Q: What does r²SCAN+U give for Li4LaCu3F12 (Im-3)?
A: The Cu magnetic moment is 0.55 μ_B and the F magnetic moment is 0.03 μ_B.

Task: estimate the r²SCAN with HSE06 band edges result for a Ni-for-Zn substitution in orthorhombic Zn₂VN₃ (#36) (Δμ from equilibrium with the host's decomposition products) (remark: further charges may be stable).
Answer: formation energy with the Fermi level at midgap 2.43 eV

Q: What does r²SCAN with HSE06 band edges give for a Zr-for-Tb substitution in hexagonal Tb₃WO₆(BO₃) (#173) (remark: further charges may be stable)?
A: The luminescence band width at 300 K for capture of a hole by the defect with charge 0 is 0.66 eV.

Task: estimate the HSE06 with spin–orbit coupling result for monoclinic Cu₂ZrTeSe₂ (#12).
Answer: intrinsic Seebeck coefficient along the least conductive principal axis at 300 K -556 μV K⁻¹, intrinsic Seebeck coefficient along the least conductive principal axis at 600 K -395 μV K⁻¹ and intrinsic Seebeck coefficient along the least conductive principal axis at 900 K -305 μV K⁻¹

Task: estimate the r²SCAN result for Ga3Al2 (P-1).
Answer: formation energy per atom 0.11 eV atom⁻¹

Task: estimate the r²SCAN with spin–orbit coupling result for rhombohedral Li₂BaCd₂Ge₂ (#166) (remark: The undoped crystal's own electrons and holes change the coefficient by 10 μV/K or more up to 10²¹ per cm³ at 300 K, up to 10²¹ at 600 K and up to 10²¹ at 900 K, and the second set's often at heavier doping and lower temperature too. Those values, of which some even have their sign reversed, hang on the overlap, and on giving electrons and holes the same relaxation time. r2SCAN can close a real gap. HSE06 gives these bands no gap).
Answer: intrinsic conductivity normalised by the relaxation time τ at 300 K 140 ×10¹⁸ per Ω m s, intrinsic conductivity normalised by the relaxation time τ at 600 K 140 ×10¹⁸ per Ω m s and intrinsic conductivity normalised by the relaxation time τ at 900 K 150 ×10¹⁸ per Ω m s

Q: What does r²SCAN give for tetragonal Pd₉Cu₂Zn (#123)?
A: The g(EF) is 1.01 per eV per atom.

Task: estimate the r²SCAN+U result for cubic Rb₂YPuO₆ (#225).
Answer: avg. Bader vol. (Rb) 22.0 Å³, avg. Bader vol. (Y) 12.7 Å³, avg. Bader vol. (Pu) 12.8 Å³ and avg. Bader vol. (O) 14.6 Å³

Q: What does r²SCAN give for NiIn2S4 (Imma)?
A: The maximum phonon wavenumber is 376 cm-1, the phonon band centre is 200 cm-1, the Debye temperature ΘD based on the mean phonon frequency ⟨ω⟩ is 383 K, the largest phonon band gap is 16 cm-1, the vibrational zero-point energy is 37.2 meV atom⁻¹ and the specific isochoric heat capacity cv at T = 298 K is 0.383 J/(g K).

Task: estimate the r²SCAN result for Mo3MnB4 (Pm).
Answer: average Mo Bader charge 0.75 e, average Mn Bader charge 0.78 e and average B Bader charge -0.76 e

Q: What does r²SCAN+rVV10 give for triclinic C₈H₇BF₄O₂Si (#2)?
A: The energy above the hull (EAH) is 436 meV atom⁻¹, the cohesive energy per atom is 5.03 eV atom⁻¹ and the theoretical density is 1.65 g/cm³.

Task: estimate the r²SCAN result for Y2RuCo (Fm-3m) (remark: without LO-TO splitting).
Answer: top zone-centre optical mode 189 cm-1

Q: What does r²SCAN+rVV10 give for orthorhombic Ba₂YAlS₅ (#36)?
A: The elastic constant C11 is 105 GPa, the elastic constant C12 is 30.1 GPa, the elastic constant C13 is 33.9 GPa, the elastic constant C22 is 62.2 GPa, the elastic constant C23 is 36.5 GPa and the elastic constant C33 is 64.4 GPa.

Task: estimate the r²SCAN result for an Al-for-Zn substitution (site 2 of 3) in trigonal Mg₃Zn₃S₄Se₂ (#156) (substitution level 1/12) (remark: doubtful: the moment doesn't fit the electron count, so bands are partly filled on this k-mesh).
Answer: net spin magnetization integrated over the cell 0.556 μ_B and highest spin magnetic moment among all atomic sites 0.051 μ_B

Task: estimate the r²SCAN result for Eu2CuH6 (Fm-3m).
Answer: maximum local moment m_max 6.61 μ_B, net magnetization 0.00 T, abs(P(EF)) 0.00 % and ferromagnetic stabilization energy relative to the lowest competing magnetic order -16 meV per magnetic atom

Q: What does r²SCAN give for orthorhombic CuAgSn (#71)?
A: The cell volume per atom is 18.2 Å³ per atom.

Q: What does r²SCAN give for rhombohedral MgNi₃Fe₅Cr₃O₁₆ (#160)?
A: The calculated direct gap Eg^dir is 0.77 eV.

Q: What does r²SCAN give for an Al-for-Hf substitution adjacent to a Sn-for-Hf substitution in monoclinic hafnia (#14)?
A: The (0/-) thermodynamic transition level above the valence band edge is 0.16 eV and the (-/3-) thermodynamic transition level above the valence band edge is 3.74 eV.

Task: estimate the r²SCAN+rVV10 result for monoclinic Y₄SiTe₂Se (#10).
Answer: formation energy per atom -1.62 eV atom⁻¹

Q: What does HSE06 give for tetragonal BaMnCm₂S₅ (#140)?
A: The calculated Eg is 2.29 eV.

Q: What does HSE06+D3 give for triclinic C₆H₁₂O₂ (#2)?
A: The a is 4.624 angstrom, the unit-cell parameter b is 7.589 angstrom, the unit-cell edge length c is 9.927 angstrom, the theoretical density is 1.149 g/cm³ and the ⟨dNN⟩ is 1.116 angstrom.
In experiments on it, a = 4.727, b = 7.696, c = 10.139 Å (single crystal, 150 K, single-crystal X-ray diffraction, on the paper's own axes).

Q: What does HSE06 give for Bi2Sn2Te2S3 (P-3m1)?
A: The calculated Eg is 0.41 eV.

Task: estimate the r²SCAN+rVV10 result for a (101̄2) slab of trigonal Ca₂SnSe₃ (#164) (terminated by Ca₂SnSe₃ over Ca₂SnSe₃).
Answer: half the trace of the surface stress tensor (tensile positive) 0.6 N/m

Q: What does LDA give for B2 NiTi?
A: The formation energy per atom is -0.38 eV atom⁻¹.
Measurements on NiTi (Pm-3m) find a formation enthalpy of -67 kJ/mol (B2).